KLaTe2 (R3m, #160)
functional: PBEsol
lowest optical phonon at the zone centre (negative if imaginary): 78.85 cm⁻¹
mean lattice thermal conductivity at 300 K: 1.890 W/(m K)
lattice thermal conductivity across the c axis at 300 K: 2.324 W/(m K)
lattice thermal conductivity along the c axis at 300 K: 1.022 W/(m K)
mean lattice thermal conductivity at 300 K with a single isotope of each element: 1.909 W/(m K)

Mg2FeF6 (P42/mnm, #136)
functional: r²SCAN+U
remark: without LO-TO splitting
top optical phonon: 561 cm⁻¹

amorphous Sb37Ge31Te27Se5
functional: r²SCAN+rVV10
remark: a learned potential made the glass
density: 5.71 g/cm³

Na2GdIO6 (P21/c, #14)
functional: r2SCAN
field gradient Vzz (Na): -0.69 ×10²¹ V/m²
field gradient's asymmetry (Na): 0.06
quadrupole coupling size (Na): 1.73 MHz
highest NQR line (Na): 0.864 MHz
field gradient Vzz (Gd): 4.53 ×10²¹ V/m²
field gradient's asymmetry (Gd): 0.95

ordered Sr0.75Ca1.25NF (Cm, #8)
functional: LDA
volume: 15.8 Å³ per atom

NiPdGaAl (P4mm, #99)
functional: r2SCAN
interband ε2 (0.5 eV): 19
interband ε2 (0.75 eV): 8.5
interband ε2 (1 eV): 5.7
interband ε2 (1.25 eV): 5.3
interband ε2 (1.5 eV): 3.9
interband ε2 (2 eV): 6.5

RbBiVI6 (P312, #149)
functional: r²SCAN+U+rVV10
volume: 44.0 Å³ per atom

La2Rh4AgSb3 (P-4m2, #115)
functional: r2SCAN
states at the Fermi level: 0.43 per eV per atom

TaMnFeGe (F-43m), holes
functional: HSE06 + spin-orbit coupling
Seebeck coefficient at 900 K (doping 1e+18 per cm³): 678 μV/K
Seebeck coefficient at 900 K (doping 1e+19 per cm³): 489 μV/K
Seebeck coefficient at 900 K (doping 1e+20 per cm³): 301 μV/K
Seebeck coefficient at 900 K (doping 1e+21 per cm³): 144 μV/K

MnZn3Te2Se2 (Cmm2)
functional: PBEsol
remark: not the ground state
transverse speed of sound in a polycrystal: 1.925 km/s
elastic Debye temperature: 217.8 K

Sc3Bi2Te (C2/m, #12)
functional: r²SCAN+rVV10
electrons per atom (filled shells, Te 5s): 1.7
band centre from the Fermi level (filled shells, Te 5s): -12.76 eV
electrons per atom (filled shells, Te 5p): 4.7
band centre from the Fermi level (filled shells, Te 5p): -4.44 eV

Ra4CoRe2O12 (R-3m)
functional: r²SCAN+U
effective density of valence states at 300 K: 3.3e+20 per cm³
distance to the next valence band of its spin: 0.13 eV
distance to the valence top of the other spin: 0.34 eV

Fe2Se3 (C2/m, #12)
functional: r2SCAN
electrons per atom (filled shells, Fe 3d): 6.3
band centre from the Fermi level (filled shells, Fe 3d): -4.12 eV
electrons per atom (filled shells, Se 4p): 4.7
band centre from the Fermi level (filled shells, Se 4p): -3.33 eV

Ca4La2Sb3O2 (I4/mmm, #139)
functional: r²SCAN+rVV10
mean Bader charge (Ca): 1.42 e
mean Bader charge (La): 1.60 e
mean Bader charge (Sb): -1.97 e
mean Bader charge (O): -1.49 e

PbGaAlS4 (P4/nbm, #125)
functional: LDA
lowest optical phonon at the zone centre (negative if imaginary): 25.74 cm⁻¹

K3NpF6 (P21/c)
functional: r2SCAN
net moment: 0.40 μB per atom

monoclinic GeP (C2/m)
functional: QSGW with the vertex
band gap by QSGW with the vertex: 1.25 eV
least direct gap by QSGW with the vertex: 1.42 eV
measured: band gap = 0.9 eV

La3PtSi3 (P-1, #2), neutral Pt interstitial, supercell size: 28 atoms, reference: pure elements
functional: PBEsol
defect formation energy: 0.31 eV

Cu4SiTe4 (Pnma)
functional: HSE06
theoretical band gap: 0.75 eV

SiC(110) [F-43m] with a hexagonal Ru(10-10) overlayer
functional: r²SCAN+rVV10
remark: this method failed a lab check: work of separation
work of separation: 3.94 J/m²

Ba2ZrGeO6 (Fm-3m, #225)
functional: PBEsol
volume: 13.1 Å³ per atom

Sr2Pt2InSn3 (Cm), (010) surface, 6.6 Å film
functional: HSE06
density of states within about 0.2 eV of the Fermi level: 0.407 states/eV per atom

WRh8 (I4/mmm)
functional: PBEsol
remark: without LO-TO splitting
top optical phonon: 241 cm⁻¹

α-BiFeO3
functional: PBE+D3
lattice constant a: 5.585 Å
lattice constant c: 13.791 Å
measured: a = 5.58, c = 13.872 Å (295 K, diffraction)

amorphous Fe64Hf19B17
functional: r2SCAN
remark: a learned potential made the glass
density: 9.54 g/cm³

Cs3YBi2 (Ibam, #72)
functional: r²SCAN+rVV10
field gradient Vzz (Y): -4.28 ×10²¹ V/m²
field gradient's asymmetry (Y): 0.20
field gradient Vzz (Bi): 16.0 ×10²¹ V/m²
field gradient's asymmetry (Bi): 0.29
quadrupole coupling size (Bi): 163 MHz
highest NQR line (Bi): 27.0 MHz

Y3As2P (P-3m1, #164)
functional: r2SCAN
mean Bader charge (Y): 1.84 e
mean Bader charge (As): -1.82 e
mean Bader charge (P): -1.89 e

C16H11IO (P1)
functional: DD-PBE0
theoretical band gap: 3.93 eV

ZnVN2(100) (Pna21, #33)
functional: r2SCAN
surface energy: 1.26 J/m²

ScAgCuZn (F-43m, #216)
functional: PET-MAD-S 1.6 (machine-learned potential)
longitudinal speed of sound in a polycrystal: 4.030 km/s
transverse speed of sound in a polycrystal: 1.641 km/s
elastic Debye temperature: 219.5 K

HfS2 (R-3m, #166), Cl-on-S substitution, in the growth environment that most promotes this defect
functional: r²SCAN+rVV10 with HSE06 band edges
formation energy with Fermi level at valence band top (charge +1): -1.46 eV
formation energy with Fermi level at valence band top (charge 0): 0.30 eV

V8Ga3 (C2/m, #12)
functional: r2SCAN
net moment: 0.00 μB per atom